Calculated properties

Q: What does PBEsol give for BaSn2 in Pnma?
A: The volume is 34.2 Å³/atom.
Experiment gives BaSn2 (P-3m1) a volume of 34.65 Å³/atom (293 K, diffraction).